Computed values

Calculations on Mg3InBi (space group Cmcm) with r2SCAN+rVV10 yield a number of electrons in occupied 5s states per In atom of 1.5, an indium 5s band centre (filled states only, Fermi level at zero) of -5.55 eV, a number of electrons in occupied 5p states per In atom of 2.9, an indium 5p band centre (filled states only, Fermi level at zero) of -3.00 eV, a number of electrons in occupied 6s states per Bi atom of 1.9 and a bismuth 6s band centre (filled states only, Fermi level at zero) of -11.30 eV.

With r2SCAN+rVV10, we obtain for the (001) surface of monoclinic CdSeTeZn (space group #9) (top layer Cd (out of CdZn), then TeSe, from the bulk band edges) a conduction band minimum below the vacuum level of 3.99 eV.

With r2SCAN, we obtain for SrMg2Au2In (space group P-3m1) a minimum Mg–Au interatomic distance of 2.73 angstrom, a minimum Mg–In interatomic distance of 2.99 angstrom and a minimum Sr–Au interatomic distance of 3.41 angstrom.

With r2SCAN, we obtain for Zr3Pd3Sb4 (space group I-43d) a bulk modulus B of 123 GPa.

With PBEsol, we obtain for tetragonal Bi2PdU (space group #129) a mass per unit volume of 13.27 g/cc, a mean nearest-neighbour distance of 2.997 angstrom, a unit cell dimension a of 4.530 angstrom, a unit cell dimension c of 9.301 angstrom and an avg. 1NN shell distance (Bi site) of 3.155 angstrom.

With r2SCAN, we obtain for cubic CmPd3 (space group #221) ([110] axis strained uniaxially by +3%) an average volume per atom of 17.9 Å³ per atom.

With r2SCAN, we obtain for rhombohedral Ba3Pd2 (space group #167) an avg. Bader vol. (Ba) of 37.2 Å3 and an avg. Bader vol. (Pd) of 44.4 Å3.

With r2SCAN, we obtain for tetragonal Cu2FeS4Sn (space group #111) a shear modulus G of 30.3 GPa, a modulus of elasticity in tension of 80.2 GPa, a Poisson's ratio of 0.33, a mass per unit volume of 4.54 g/cc, a bulk modulus (K) of 76.8 GPa and a universal anisotropy index (5G_V/GR + KV/KR − 6) of 0.86. When Cu2FeS4Sn (stannite, I-42m) is measured, the density is 4.4 g/cm³ (mineral specific gravity).

With r2SCAN, we obtain for rock-salt YSe (space group Fm-3m) a real dielectric function ε1(633 nm) of -5.5 and an imaginary dielectric function ε2(633 nm) of 2.0.

Calculations on monoclinic In4La3S12Y (space group #6) with r2SCAN yield an ε(0) of 23.1.

With AM05, we obtain for zincblende ClCu a unit cell dimension a of 5.324 angstrom. Experiment gives ClCu (F-43m) a = 5.424 Å (experimental value quoted from Hull and Keen).

With MACE-MPA-0 (machine-learned potential), we obtain for cubic Ba2O6RuTl (space group #225) (remark: not the ground state) a formation energy from the elements of -1.78 eV atom⁻¹.

With r2SCAN, we obtain for amorphous In94Hf6 oxide (remark: a learned potential made the glass) a zero-frequency dielectric constant of 16.130.

With r2SCAN, we obtain for MgHfF6 (space group Fm-3m) (remark: doubtful) a reciprocal of the direction-averaged inverse hole effective mass of 3.304 m₀.

Calculations on tetragonal Mg4O5V (space group #87) with HSE06 yield a calculated energy gap of 3.25 eV.

With mBEEF, we obtain for monoclinic FeSi2Ti2 (space group #12) ((001) biaxial strain, ε = -3%) a calculated energy gap of 0.00 eV.